{"formula": "F2OSc2Se", "sg": "R-3m, #166", "xc": "GGA-PBEsol", "lowest zone-centre optic mode frequency (negative when imaginary) [cm^-1]": 83.50, "mean electronic dielectric constant ε∞": 6.645, "mean long-wavelength refractive index": 2.578, "refractive index difference ne − no": -0.130}
{"formula": "Ti2TaW5 intermetallic", "sg": "C2/m, #12", "case": "+4.5% (001) biaxial strain", "xc": "EAM (force field)", "lowest zone-centre optic mode frequency (negative when imaginary) [cm^-1]": 75.93}
{"formula": "Pd4AuNiSn4 intermetallic", "sg": "Pm, #6", "xc": "MACE-MPA-0 (machine-learned potential)", "lowest zone-centre optic mode frequency (negative when imaginary) [cm^-1]": 36.35}
{"formula": "In2BNP2", "sg": "Cm", "xc": "MACE-MPA-0 (machine-learned potential)", "lowest zone-centre optic mode frequency (negative when imaginary) [cm^-1]": 67.37}
{"formula": "barium manganese phosphide (BaMn2P2)", "sg": "P-3m1, #164", "xc": "HSE", "remark": "doubtful: it relaxed to a cell whose proportions differ from the given one's by over 8%", "lowest zone-centre optic mode frequency (negative when imaginary) [cm^-1]": 91.87}
{"formula": "chromium cadmium gallium fluoride (CrCdGaF6)", "sg": "P312, #149", "xc": "GGA-PBEsol", "lowest zone-centre optic mode frequency (negative when imaginary) [cm^-1]": 54.13}
{"formula": "nickel gallium oxide (NiGaO3)", "sg": "P63/mmc, #194", "xc": "SevenNet-0 (machine-learned potential)", "lowest zone-centre optic mode frequency (negative when imaginary) [cm^-1]": 61.70}
{"formula": "palladium selenide (Pd3Se2)", "sg": "Cmcm, #63", "xc": "PET-OMat-S (machine-learned potential)", "lowest zone-centre optic mode frequency (negative when imaginary) [cm^-1]": 27.02}
{"formula": "NbPd4 intermetallic", "sg": "I4/m, #87", "xc": "HSE", "lowest zone-centre optic mode frequency (negative when imaginary) [cm^-1]": 129.5}
{"formula": "lanthanum copper oxysulfide (LaCuOS)", "sg": "P4/nmm, #129", "case": "same cell size and shape as LaCuOSe", "xc": "GGA-PBEsol", "lowest zone-centre optic mode frequency (negative when imaginary) [cm^-1]": 46.79, "mean electronic dielectric constant ε∞": 7.562, "mean long-wavelength refractive index": 2.750}
{"formula": "kesterite-type copper zinc tin selenide", "case": "+2% (001) biaxial strain", "xc": "r²SCAN", "lowest zone-centre optic mode frequency (negative when imaginary) [cm^-1]": 60.58, "mean κ_lat (T = 300 K) [W/m-K]": 5.800, "lattice thermal conductivity perpendicular to the c axis at room temperature [W/m-K]": 5.728, "lattice contribution to the c-axis thermal conductivity at room temperature [W/m-K]": 5.943, "average κL at room temperature (isotopically pure) [W/m-K]": 5.849, "measured": "Cu2ZnSnSe4 (I-4): thermal conductivity 3.75 W/(m K) (at slightly above 300 K, on a pressed powder); unstrained Cu2ZnSnSe4 (I-4): thermal conductivity 3.2 W/(m K), thermal conductivity 3.3 W/(m K) (300 K)"}
{"formula": "BaCa3Pb8", "sg": "R32", "xc": "GGA-PBEsol", "lowest zone-centre optic mode frequency (negative when imaginary) [cm^-1]": -57.80}
{"formula": "ordered Ta0.5Nb0.5Ru2Co", "sg": "Pmm2, #25", "xc": "SevenNet-0 (machine-learned potential)", "lowest zone-centre optic mode frequency (negative when imaginary) [cm^-1]": 81.44}
{"formula": "ordered InAsS0.5Te2.5", "sg": "R3m, #160", "case": "same cell size and shape as Bi2As2STe5", "xc": "rVV10", "lowest zone-centre optic mode frequency (negative when imaginary) [cm^-1]": -38.38}
{"formula": "ScRuNiIn intermetallic", "sg": "F-43m, #216", "xc": "optPBE-vdW", "lowest zone-centre optic mode frequency (negative when imaginary) [cm^-1]": 155.2}
{"formula": "AlAsGa2Sb2", "sg": "P3m1, #156", "case": "+1.5% [0001] uniaxial strain", "xc": "HSE", "lowest zone-centre optic mode frequency (negative when imaginary) [cm^-1]": 48.85}